{"compound": "BaYF₅", "space_group": "P4/mmm, #123", "method": "r2SCAN meta-GGA", "gap slope with pressure [meV/GPa]": 48.0, "calculated gap slope with log volume [eV]": -4.50, "calculated least direct gap slope with log volume [eV]": -4.50, "hydrostatic bulk modulus [GPa]": 93.6}
{"compound": "Tl2Te3O7", "space_group": "P-1", "method": "r2SCAN meta-GGA", "gap slope with pressure [meV/GPa]": -67.8, "calculated gap slope with log volume [eV]": 1.50, "calculated least direct gap slope with log volume [eV]": 1.05, "hydrostatic bulk modulus [GPa]": 22.2}
{"compound": "Cr2Ti7O17", "space_group": "P-1", "method": "r²SCAN+U", "gap slope with pressure [meV/GPa]": -9.1, "calculated gap slope with log volume [eV]": 1.89, "calculated least direct gap slope with log volume [eV]": 1.27, "log moment slope with log volume": 0.22, "hydrostatic bulk modulus [GPa]": 208}
{"compound": "Tl(NO₃)₂", "space_group": "P1, #1", "method": "r2SCAN meta-GGA", "gap slope with pressure [meV/GPa]": 53.7, "calculated gap slope with log volume [eV]": -0.53, "calculated least direct gap slope with log volume [eV]": 0.01, "hydrostatic bulk modulus [GPa]": 9.8}
{"compound": "YAgTeS", "space_group": "R3̄m, #166", "method": "r²SCAN+rVV10", "gap slope with pressure [meV/GPa]": 14.1, "calculated gap slope with log volume [eV]": -0.92, "calculated least direct gap slope with log volume [eV]": -0.75, "hydrostatic bulk modulus [GPa]": 65.5}
{"compound": "CuNi₂Ti₃(PO₄)₆", "space_group": "P1, #1", "method": "r²SCAN+U", "gap slope with pressure [meV/GPa]": 1.1, "calculated gap slope with log volume [eV]": -0.16, "calculated least direct gap slope with log volume [eV]": -0.16, "log moment slope with log volume": -0.04, "hydrostatic bulk modulus [GPa]": 138}
{"compound": "BaSr₂F₆", "space_group": "I4/mmm, #139", "method": "r2SCAN meta-GGA", "gap slope with pressure [meV/GPa]": 49.4, "calculated gap slope with log volume [eV]": -3.41, "calculated least direct gap slope with log volume [eV]": -3.93, "hydrostatic bulk modulus [GPa]": 69.1}
{"compound": "γ-calcium metaphosphate", "method": "r2SCAN meta-GGA", "gap slope with pressure [meV/GPa]": 49.9, "calculated gap slope with log volume [eV]": -3.15, "calculated least direct gap slope with log volume [eV]": -3.43, "hydrostatic bulk modulus [GPa]": 63.2}
{"compound": "FeC₆H₂O₄N₂·2H₂O", "space_group": "P1̄, #2", "method": "r²SCAN+rVV10", "gap slope with pressure [meV/GPa]": -62.0, "calculated gap slope with log volume [eV]": 1.19, "calculated least direct gap slope with log volume [eV]": 1.19, "log moment slope with log volume": -0.03, "hydrostatic bulk modulus [GPa]": 19.2}
{"compound": "YMgCrS₄", "space_group": "Imma, #74", "method": "r2SCAN meta-GGA", "gap slope with pressure [meV/GPa]": 2.8, "calculated gap slope with log volume [eV]": -0.20, "calculated least direct gap slope with log volume [eV]": -0.86, "log moment slope with log volume": 0.35, "hydrostatic bulk modulus [GPa]": 71.7}
{"compound": "VSiO(PO₄)₂", "space_group": "P4/ncc, #130", "method": "r²SCAN+U", "gap slope with pressure [meV/GPa]": -52.8, "calculated gap slope with log volume [eV]": 1.83, "calculated least direct gap slope with log volume [eV]": 1.89, "log moment slope with log volume": 0.09, "hydrostatic bulk modulus [GPa]": 34.7}
{"compound": "Ti₁₅VO₂₄", "space_group": "P1, #1", "method": "r²SCAN+U", "gap slope with pressure [meV/GPa]": -15.0, "calculated gap slope with log volume [eV]": 2.90, "log moment slope with log volume": 0.68, "hydrostatic bulk modulus [GPa]": 194}
{"compound": "Cu₂MnSiTe₄", "space_group": "I4̄2m, #121", "method": "r²SCAN+rVV10", "gap slope with pressure [meV/GPa]": -25.2, "calculated gap slope with log volume [eV]": 1.43, "log moment slope with log volume": 0.12, "hydrostatic bulk modulus [GPa]": 56.5}
{"compound": "Ga₃AsSe₃", "space_group": "Cm, #8", "method": "r²SCAN+rVV10", "gap slope with pressure [meV/GPa]": 113, "calculated gap slope with log volume [eV]": -5.24, "calculated least direct gap slope with log volume [eV]": -4.88, "hydrostatic bulk modulus [GPa]": 46.3}
{"compound": "Ho₃(SeO₃)₄F", "space_group": "P6₃mc, #186", "method": "r2SCAN meta-GGA", "remark": "4f levels left out", "gap slope with pressure [meV/GPa]": -39.4, "calculated gap slope with log volume [eV]": 2.31, "calculated least direct gap slope with log volume [eV]": 2.27, "hydrostatic bulk modulus [GPa]": 58.6}
{"compound": "C4H6Cl4Cu4N4", "space_group": "P21/c", "method": "r²SCAN+rVV10", "gap slope with pressure [meV/GPa]": -6.3, "calculated gap slope with log volume [eV]": 0.20, "calculated least direct gap slope with log volume [eV]": -0.85, "hydrostatic bulk modulus [GPa]": 32.3}
{"compound": "Bi₃SbSe₃", "space_group": "P2₁/m, #11", "method": "r²SCAN+rVV10", "gap slope with pressure [meV/GPa]": -67.9, "calculated gap slope with log volume [eV]": 1.60, "hydrostatic bulk modulus [GPa]": 23.6}
{"compound": "lithium cobalt(II) phosphate", "space_group": "C2/c, #15", "method": "r²SCAN+U", "gap slope with pressure [meV/GPa]": -12.0, "calculated gap slope with log volume [eV]": 1.51, "calculated least direct gap slope with log volume [eV]": 1.51, "log moment slope with log volume": 0.01, "hydrostatic bulk modulus [GPa]": 126}
{"compound": "Cs2LiAlH6", "space_group": "P-3m1", "method": "r2SCAN meta-GGA", "gap slope with pressure [meV/GPa]": 182, "calculated gap slope with log volume [eV]": -3.52, "calculated least direct gap slope with log volume [eV]": -3.43, "hydrostatic bulk modulus [GPa]": 19.4}
{"compound": "dysprosium oxysulfide", "space_group": "P3̄m1, #164", "method": "r2SCAN meta-GGA", "remark": "4f levels left out", "gap slope with pressure [meV/GPa]": 17.6, "calculated gap slope with log volume [eV]": -2.32, "calculated least direct gap slope with log volume [eV]": -3.37, "hydrostatic bulk modulus [GPa]": 132}
{"compound": "C16H10ClN3O2Zn", "space_group": "P21/m", "method": "r²SCAN+rVV10", "gap slope with pressure [meV/GPa]": -108, "calculated gap slope with log volume [eV]": 2.01, "calculated least direct gap slope with log volume [eV]": 1.70, "hydrostatic bulk modulus [GPa]": 18.6}
{"compound": "ZrS2", "space_group": "Fd-3m", "method": "r2SCAN meta-GGA", "gap slope with pressure [meV/GPa]": -57.4, "calculated gap slope with log volume [eV]": 2.51, "calculated least direct gap slope with log volume [eV]": 2.51, "hydrostatic bulk modulus [GPa]": 43.8, "observed": "ZrS2 (P-3m1): bulk modulus = 32.7 GPa (powder, synchrotron XRD without pressure medium)"}
{"compound": "BaCu₂GeSe₄", "space_group": "I222, #23", "method": "r²SCAN+rVV10", "gap slope with pressure [meV/GPa]": -114, "calculated gap slope with log volume [eV]": 3.60, "calculated least direct gap slope with log volume [eV]": 3.60, "hydrostatic bulk modulus [GPa]": 31.6}
{"compound": "monoclinic trizinc diborate", "method": "r2SCAN meta-GGA", "gap slope with pressure [meV/GPa]": 37.0, "calculated gap slope with log volume [eV]": -2.86, "hydrostatic bulk modulus [GPa]": 77.1}